DFT (PBEsol) predicts that HfZrTa2N4 (Pmm2) has a volume of 11.0 Å³/atom. DFT (r2SCAN) gives Au2Mg3Zn4 (C2/m, no. 12) an absorption of a small sphere in water (400 to 700 nm) of 13 μm²/μm³ and an absorption of a small sphere in water (700 to 1350 nm) of 2.5 μm²/μm³. r2SCAN+U predicts that MgMnO2 (R-3m, no. 166) (at a temperature of 600 K) has a frequency below which heat is carried in 100 nm grains (50%) of 151 cm-1 and a frequency below which heat is carried in 100 nm grains (90%) of 366 cm-1. DFT (r2SCAN) gives GaSnZr (Cmcm, no. 63) an electrons per atom (filled shells, Zr 4d) of 3.1, a band centre from the Fermi level (filled shells, Zr 4d) of -1.82 eV, an electrons per atom (filled shells, Ga 4s) of 1.1, a band centre from the Fermi level (filled shells, Ga 4s) of -6.36 eV, an electrons per atom (filled shells, Ga 4p) of 2.2 and a band centre from the Fermi level (filled shells, Ga 4p) of -2.67 eV. DFT (r2SCAN) predicts that Mn3Si12V17 (Amm2, no. 38) has an electrons per atom (filled shells, V 3d) of 4.1, a band centre from the Fermi level (filled shells, V 3d) of -1.93 eV, an electrons per atom (filled shells, Mn 3d) of 5.9, a band centre from the Fermi level (filled shells, Mn 3d) of -2.34 eV, an electrons per atom (filled shells, Si 3p) of 3.1 and a band centre from the Fermi level (filled shells, Si 3p) of -3.89 eV. DFT (r2SCAN) predicts that Ir2PtY3Zn3 (P-62m, no. 189) has a colour CIELAB (L*) of 79, a colour CIELAB (a*) of 4, a colour CIELAB (b*) of 3 and a colour CIELAB (C*) of 5. r2SCAN+rVV10 predicts that CaBiS2F (P4/nmm) has a bulk modulus of 63 GPa. DFT (PBEsol) predicts that GeSi4Sn (P3m1, no. 156) has an elastic Debye temperature of 402.2 K. r2SCAN+rVV10 predicts that 1T-Te2Zr (at a temperature of 300 K) has a median speed (heat carriers along the worst direction) of 1.0 km/s and a median lifetime (heat carriers along the worst direction) of 52 ps. DFT (r2SCAN) predicts that AlHf2 (P6_3/mmc, no. 194) has a density of states within about 0.2 eV of the Fermi level of 0.806 states/eV per atom. hybrid DFT (HSE06) gives O4Ru (C2/c, no. 15) a computed band gap of 3.54 eV. DFT (r2SCAN) predicts that HfMo5 (P4/mmm, no. 123) has a density of states within about 0.2 eV of the Fermi level of 0.491 states/eV per atom, a Drude plasma energy (mean over directions) of 6.205 eV, a Drude plasma energy (in the basal plane) of 6.603 eV, a Drude plasma energy (along c) of 5.320 eV, a resistivity times mean free path, ρλ (mean over directions) of 9.823 10⁻¹⁶ Ω m² and a resistivity times mean free path, ρλ (in the basal plane) of 8.799 10⁻¹⁶ Ω m². r2SCAN+rVV10 predicts that InORb (C2/m, no. 12) has a field gradient Vzz (Rb) of -4.40 ×10²¹ V/m², a field gradient's asymmetry (Rb) of 0.90, a quadrupole coupling size (Rb) of 14.2 MHz, a highest NQR line (Rb) of 7.99 MHz, a field gradient Vzz (In) of -20.5 ×10²¹ V/m² and a field gradient's asymmetry (In) of 0.35. DFT (PBEsol) gives a substitutional silver impurity at the indium site in Au5In2Pd (Pbam, no. 55) (1-in-8 replacement) a density of states within about 0.4 eV of the Fermi level of 0.354 states/eV per atom. DFT (r2SCAN) predicts that Gd2O3 (R-3c, no. 167) (at a temperature of 300 K) has a lattice thermal conductivity within one 100 nm grain (a) of 5.7 W/(m K), a lattice thermal conductivity within one 100 nm grain (b) of 5.7 W/(m K) and a lattice thermal conductivity within one 100 nm grain (c) of 4.6 W/(m K). r2SCAN + SOC predicts that C12H12BIN2O3 (P-1, no. 2) has a valence spin splitting of 0.00 meV, a valence spin splitting coefficient α of 0.00 eV Å, a conduction spin splitting of 0.00 meV and a conduction spin splitting coefficient α of 0.00 eV Å. DFT (r2SCAN) predicts that Cu2In3Sr (Cmcm, no. 63) has an electrons per atom (filled shells, Cu 3d) of 9.8, a band centre from the Fermi level (filled shells, Cu 3d) of -3.26 eV, an electrons per atom (filled shells, In 5s) of 1.2, a band centre from the Fermi level (filled shells, In 5s) of -6.08 eV, an electrons per atom (filled shells, In 5p) of 2.6 and a band centre from the Fermi level (filled shells, In 5p) of -2.96 eV. DFT (r2SCAN) gives Hf2N (I4_1/amd, no. 141) (cell parameters taken from Ti2N) a mean distance to the nearest neighbour of 2.069 Å and a mean distance from the Hf site to its 3 nearest neighbours of 2.091 Å. DFT (r2SCAN) predicts that Mo3O8Zn2 (P6_3mc, no. 186) has a band gap's slope at 300 K of -0.71 meV/K, a band gap's zero point shift of -630 meV, a band gap's shift at 300 K of -738 meV, a band gap's change from 0 to 300 K of -108 meV and a mean electronic permittivity of 6.20. DFT (r2SCAN) predicts that Co2Cu2NiPt4 (P-3m1, no. 164) has a net magnetic moment of 0.00 μB/atom. r2SCAN+D3(BJ) gives InGa3Al2Te6 (Cm) a hole mass (harmonic mean over directions) of 0.502 m_e and an energy of mixing from Ga2AlTe3 and In2AlTe3 in the C2/m structure of 0.878 meV/atom. MACE-MPA-0+D3(BJ) (machine-learned potential) predicts that a sheet of HoSI (Pmmn) (1 layer) has a cleavage energy of 0.19 J/m2. HSE06 + SOC predicts that holes in NaO6Sr3Ta (R-3c, no. 167) has a Seebeck coefficient at 600 K (doping 1e+18 per cm³) of 813 μV/K, a Seebeck coefficient at 600 K (doping 1e+19 per cm³) of 615 μV/K, a Seebeck coefficient at 600 K (doping 1e+20 per cm³) of 417 μV/K and a Seebeck coefficient at 600 K (doping 1e+21 per cm³) of 222 μV/K. Measurements on unstrained GaAs (F-43m) find a volume of 22.59 Å³/atom (diffraction). GFN1-xTB (tight binding) gives wurtzite GaAs (P63mc) (+1.5% biaxial strain in the (11-20) plane) a volume of 24.6 Å³/atom. DFT (r2SCAN) gives FeNiY2 (Amm2, no. 38) a states at the Fermi level of 0.62 per eV per atom. DFT (r2SCAN) gives AsBaNaO4 (P3m1, no. 156) an energy above hull of 17 meV/atom, a cohesive energy of 4.73 eV/atom and a density of 4.66 g/cm³. r2SCAN+rVV10 predicts that MoS2Se4V2 (P3m1, no. 156) has a gap slope with pressure of -77.2 meV/GPa, a computed gap slope with log volume of 2.50 eV, a computed least direct gap slope with log volume of -0.88 eV, a log moment slope with log volume of 0.39 and a hydrostatic bulk modulus of 32.4 GPa. r2SCAN+rVV10 with HSE06 band edges predicts that the cubic ZnS(110)/cubic CdSe(110) heterointerface has a valence offset (film less substrate) of -0.54 eV and a conduction offset (film less substrate) of 1.48 eV. r2SCAN shifted to the HSE06 gap gives Cs2F6Te (P6_3mc, no. 186) a refractive index at long wavelengths of 1.56, an electronic permittivity of 2.44, a refractive index at 589 nm of 1.58, a birefringence at long wavelengths of 0.054, a birefringence at 589 nm of 0.059 and a Abbe number of 45. In the lab, unstrained GaN (zincblende, F-43m) shows a density of 6.08 g/cm³. DFT (r2SCAN) gives zinc-blende GaN (F-43m) (-3% biaxial strain in the (110) plane) a density of 6.340 g/cm³, a mean distance to the nearest neighbour of 1.915 Å, a shortest distance from Ga to its first shell of neighbours of 1.915 Å, a longest distance from Ga to its first shell of neighbours of 1.936 Å and a strain normal to the (110) plane of 1.889 %. DFT (r2SCAN) gives RbNaGeO3 (Pna21) a volume of 15.3 Å³/atom. r2SCAN+rVV10 gives Ge3PdTe4 (Imm2, no. 44) a reflectance (450 nm) of 72 %, a reflectance (550 nm) of 72 %, a reflectance (633 nm) of 73 % and a reflectance (650 nm) of 74 %.